Simulation summary

B3PW91 predicts that Ti₃Pt₂NiSi₃ (P3m1) (+1% strain applied along the [112̄0] axis) has a calculated band-gap energy of 1.8 eV.
HSE06+D3(BJ) gives TiTeHBr (R3m) (on the lattice of ZrTeHBr) a calculated band-gap energy of 1.6 eV.
HSE06 predicts that Tl₂Cr₂SnS₆ (P3̄1m) has a calculated band-gap energy of 1.3 eV.
HSE06 gives the (101) surface of VCr2Mn3 (P4/mmm) (8.0 Å film) a calculated band-gap energy of 0.0 eV.
HSE06 predicts that InGa3Al2P6 (Cm) has a calculated band-gap energy of 2.2 eV.
HSE06 gives Cs2LiAlH6 (Fm-3m) a calculated band-gap energy of 3.1 eV.
BEEF-vdW gives Ti7Te (Fm-3m) a calculated band-gap energy of 0.0 eV.
HSE06 predicts that Ce₂SeF₄ (R3̄m) has a calculated band-gap energy of 3.9 eV.
HSE06 gives Y₃RuO₇ (C222₁) a calculated band-gap energy of 2.3 eV.
HSE06 predicts that BaAl₂Si₃O₄N₄ (Cmc2₁) has a calculated band-gap energy of 5.0 eV.
PBEsol gives LiCa₂AsO (P4/mmm) (in the unit cell of LiCa₂PO) (remark: doubtful: the gap is so narrow that the bands may be crossed or inverted) a calculated band-gap energy of 0.1 eV.
r²SCAN+D3(BJ) predicts that InAl3Sb2As2 (R3m) has a calculated band-gap energy of 0.7 eV.
PBEsol predicts that La4CuIn3 (P4/mmm) has a calculated band-gap energy of 0.0 eV.
DD-r²SCANH with spin-orbit coupling gives Bi₃InS₆ (P2₁/m) a calculated band-gap energy of 1.4 eV.
r²SCAN+rVV10 gives ordered Mg₀.₂₅Zn₀.₇₅Se (I4̄2m) a calculated band-gap energy of 2.2 eV.
vdW-DF3-opt2 predicts that AuAsS (P2₁/c) has a calculated band-gap energy of 0.0 eV.
HSE06 predicts that Ca₄Mn₃AlO₁₀ (Pm) has a calculated band-gap energy of 1.7 eV.
HSE06 predicts that ordered Mg₀.₇₅Zn₀.₂₅O (P6₃/mmc) has a calculated band-gap energy of 3.9 eV.
HSE06 predicts that strontium orthoplumbate (P2₁/m) (in the unit cell of Sr₂GeO₄) has a calculated band-gap energy of 3.5 eV. Measurements on Sr2PbO4 (Pbam) find an optical gap of 1.75 eV (roughly, at room temperature, by diffuse reflectance, on a powder).
PBEsol gives Ba3Zr2O7 (Immm) (on the lattice of Ba3Ti2O7) a calculated band-gap energy of 3.3 eV.
HSE06 gives NiMnF₆ (R3̄) a calculated band-gap energy of 3.8 eV.
RS-DDH predicts that h-boron nitride (P6₃/mmc) (-1.5% strain applied along the [11̄00] axis) has a calculated band-gap energy of 6.3 eV. In experiments on unstrained BN (hexagonal (α-BN), P63/mmc), the band gap is 6.0 eV (approximate).
r²SCAN+SOC predicts that TiTaSi (P4/nmm) has a calculated band-gap energy of 0.0 eV.
HSE06 gives Ba₁₈NiHf₈O₃₆ (I4/mmm) a calculated band-gap energy of 2.4 eV.